Simulation summary

Calculations on poitevinite (CuSO4·H2O) with r2SCAN meta-GGA yield a volume per atom of 9.8 A^3/atom. When it is measured, the volume is 9.69 Å³/atom (100 K, diffraction).
Calculations on Mg2NiIrO6 (space group P21/c) with r2SCAN meta-GGA yield a volume per atom of 9.8 A^3/atom.
With r2SCAN+rVV10, we obtain for C8H7ClO2Ru (space group P-1) a volume per atom of 11.3 A^3/atom.
With r2SCAN+rVV10, we obtain for Ag2TaSbO6 (space group Fmmm) a volume per atom of 15.8 A^3/atom.
With r2SCAN meta-GGA, we obtain for Th11Fe12C18 (space group I-43m) a volume per atom of 14.2 A^3/atom.
Calculations on Ca2SnGeO6 (space group R3) with r2SCAN meta-GGA yield a volume per atom of 12.4 A^3/atom.
Calculations on CoPt3Si8 (space group Cmmm) with GGA-PBEsol yield a volume per atom of 15.0 A^3/atom.
Calculations on AcAs (space group Fm-3m) with r2SCANh yield a volume per atom of 33.4 A^3/atom.
With r2SCAN meta-GGA, we obtain for CaBePH (space group P3m1) a volume per atom of 13.6 A^3/atom.
Calculations on Mo2Co3Pt (space group P-6m2) with HSE06 hybrid DFT (remark: doubtful) yield a volume per atom of 13.8 A^3/atom.
Calculations on cesium bismuth bromide perovskite with r2SCAN meta-GGA yield a volume per atom of 39.7 A^3/atom. When Cs3Bi2Br9 (P-3m1) is measured, the volume is 38.79 Å³/atom (diffraction).
Calculations on Cd2Zn5S5Te2 (space group R3m) with Stillinger-Weber (force field) yield a volume per atom of 23.7 A^3/atom.
With r2SCAN+rVV10, we obtain for C15H13MnN2O4 (space group P-1) a volume per atom of 9.9 A^3/atom.
With GGA-PBEsol, we obtain for diniobium carbide (Nb2C) (space group P-3m1) a volume per atom of 13.8 A^3/atom.
With r2SCAN meta-GGA, we obtain for AlTa2O6 (space group Cmmm) a volume per atom of 10.7 A^3/atom.
With r2SCAN meta-GGA, we obtain for Ti3N (space group R-3c) a volume per atom of 13.8 A^3/atom.
With r2SCAN meta-GGA, we obtain for SrCoMoN3 (space group P21) a volume per atom of 14.0 A^3/atom.
Calculations on Sr2TeBr2 (space group R-3m) with r2SCAN+D3(BJ) yield a volume per atom of 37.0 A^3/atom.
With r2SCAN meta-GGA, we obtain for W2Mo3Si3 (space group Ibam) a volume per atom of 14.2 A^3/atom.
Calculations on K2Ag2SeTe (space group P-6m2) with AM05 yield a volume per atom of 28.9 A^3/atom.
Calculations on Ni4Pt4Cu (space group I4/mmm) with GGA-PBEsol yield a volume per atom of 12.7 A^3/atom.
Calculations on V3NiS6 (space group R-3) with r2SCAN meta-GGA yield a volume per atom of 17.0 A^3/atom.
With BLYP, we obtain for BaZn (space group Pm-3m) a volume per atom of 35.3 A^3/atom.
Calculations on Pt2Ni (space group Immm) (without spin polarization) with r2SCAN meta-GGA yield a volume per atom of 13.8 A^3/atom.
Calculations on CaLa3Ge2 (space group Pmc21) with r2SCAN meta-GGA yield a volume per atom of 30.1 A^3/atom.
With BEEF-vdW, we obtain for SrZn2 (space group P6/mmm) a volume per atom of 26.4 A^3/atom. When SrZn2 (Imma) is measured, the volume is 24.28 Å³/atom (diffraction).
With SevenNet-l3i5 (machine-learned potential), we obtain for AgAuC2O6 (space group R32) (superlattice period 2 + 2) a volume per atom of 12.5 A^3/atom.
With HSE06+D3, we obtain for MnPo (space group F-43m) a volume per atom of 33.3 A^3/atom.
With r2SCAN meta-GGA, we obtain for Ba3LaTa3O12 (space group R3m) a volume per atom of 13.9 A^3/atom.
Calculations on BaCu3 (space group R-3m) with r2SCAN meta-GGA yield a volume per atom of 21.4 A^3/atom.
Calculations on Lu4Pd3PtSi4 (space group C2) with PET-MAD-S 1.6 (machine-learned potential) yield a volume per atom of 18.9 A^3/atom.
With HSE06 hybrid DFT, we obtain for Y2Ni4AlGe3 (space group P-4m2) (-3% uniaxial strain parallel to [100]) a volume per atom of 15.6 A^3/atom.